Simulation summary

Task: estimate the r²SCAN result for orthorhombic CuZrY (space group Cmcm).
Answer: atomic volume 21.8 Å3/atom

Q: What does r²SCANh give for rhombohedral AlLaO₃?
A: The atomic volume is 10.8 Å3/atom.
In the lab, it shows a volume of 11.05 Å³/atom (diffraction).

Task: estimate the PBEsol result for cubic NbNaO₃ (at 4 GPa).
Answer: atomic volume 12.0 Å3/atom
Measurements on NbNaO3 (Pm-3m) at ambient pressure find a volume of 12.24 Å³/atom (diffraction).

Task: estimate the MACE-MPA-0 (a learned potential that was trained on PBE), at its own relaxed structure and not DFT's result for rock salt LaN (space group Fm3̄m).
Answer: atomic volume 18.6 Å3/atom
Measurements on LaN (Fm-3m) find a volume of 18.50 Å³/atom (diffraction).

Task: estimate the SevenNet-0 (machine-learned potential) result for rhombohedral CuCo₄Sc₃ (space group R3̄m).
Answer: atomic volume 14.2 Å3/atom

Q: What does r²SCAN give for fassinaite (Pb₂CO₆S₂)?
A: The atomic volume is 15.0 Å3/atom.
In the lab, it shows a volume of 14.92 Å³/atom (diffraction).

Task: estimate the r²SCAN+rVV10 result for FeRu2S6 (space group P21/c) (no spin).
Answer: atomic volume 14.2 Å3/atom

Task: estimate the PET-OMat-S (machine-learned potential) result for orthorhombic Co₃Ir₃MoNb (space group Amm2).
Answer: atomic volume 13.6 Å3/atom

Q: What does PBEsol give for stannite Cu2ZnSiTe4 (space group I-42m) (+1.5% uniaxial strain along [110])?
A: The atomic volume is 26.1 Å3/atom.

Q: What does r²SCAN give for hexagonal HfScN₂ (space group P6₃/mmc)?
A: The atomic volume is 11.6 Å3/atom.

Q: What does r²SCAN+D3(BJ) give for monoclinic Mo₃TaS₇Se (space group Cm)?
A: The atomic volume is 18.5 Å3/atom.

Task: estimate the r²SCAN+rVV10 result for a random mixed crystal of Cu₀.₂₅Ag₀.₇₅InSe₂ (space group I4̄2d).
Answer: atomic volume 26.7 Å3/atom

Q: What does r²SCAN+rVV10 give for Sr2CaAs2 (space group Ibam)?
A: The atomic volume is 31.8 Å3/atom.

Task: estimate the r²SCAN result for Be2Ge2P3Sb (space group C2).
Answer: atomic volume 19.2 Å3/atom

Task: estimate the r²SCAN result for trigonal TaHfLaO₆ (space group P3̄1c).
Answer: atomic volume 14.3 Å3/atom

Q: What does r²SCAN give for Fe6GaSi (space group P4/mmm)?
A: The atomic volume is 11.7 Å3/atom.

Task: estimate the r²SCAN result for tetragonal NiV₂Si (space group P4₂/mmc).
Answer: atomic volume 12.1 Å3/atom

Q: What does r²SCAN give for monoclinic In₂Au₆Pd (space group C2/m)?
A: The atomic volume is 17.9 Å3/atom.

Q: What does r²SCAN give for MnAuTe4 (space group P21/c)?
A: The atomic volume is 27.5 Å3/atom.

Q: What does SevenNet-l3i5 (machine-learned potential) give for rhombohedral Cu₂AgMn (space group R3̄m) (at 10 GPa)?
A: The atomic volume is 13.1 Å3/atom.

Task: estimate the AM05 result for monoclinic Ta₂O₅ (space group C2/m) (+1% isotropic strain within the (100) plane).
Answer: atomic volume 18.3 Å3/atom
Experimentally, unstrained Ta2O5 (Pmmm) has a volume of 12.73 Å³/atom (diffraction).

Q: What does r²SCAN give for Ti2Ir3Zn (space group P4/mmm)?
A: The atomic volume is 14.5 Å3/atom.

Task: estimate the r²SCAN+rVV10 result for CsZr12Si12Te8Se4I (space group Cmmm).
Answer: atomic volume 22.5 Å3/atom

Task: estimate the r²SCAN result for monoclinic ZrHf₂SrN₄ (space group P2/m).
Answer: atomic volume 12.9 Å3/atom

Task: estimate the r²SCAN+U result for Cu2ZnMn(AsO4)2 (space group P1).
Answer: atomic volume 13.7 Å3/atom

Task: estimate the r²SCAN result for cubic Ni₆La₁₂Sb (space group Im3̄).
Answer: atomic volume 28.3 Å3/atom

Q: What does r²SCAN give for monoclinic In₃La₂Ge₂ (space group C2/m)?
A: The atomic volume is 25.6 Å3/atom.

Q: What does r²SCAN give for monoclinic Ni₂Y₈S (space group C2/m)?
A: The atomic volume is 27.0 Å3/atom.

Task: estimate the HISS result for orthorhombic Cu₂GeTe₃ (space group Imm2) (-1.5% strain applied along the [001] axis).
Answer: atomic volume 26.6 Å3/atom

Task: estimate the vdW-DF2 result for InAl3N2As2 (space group R3m).
Answer: atomic volume 19.5 Å3/atom

Q: What does r²SCAN give for orthorhombic CoMnB₃ (space group Cmcm)?
A: The atomic volume is 7.7 Å3/atom.

Task: estimate the PET-OMAD-S (machine-learned potential) result for HfZrMo4O16 (space group C2) (+1% biaxial strain in the (001) plane).
Answer: atomic volume 13.0 Å3/atom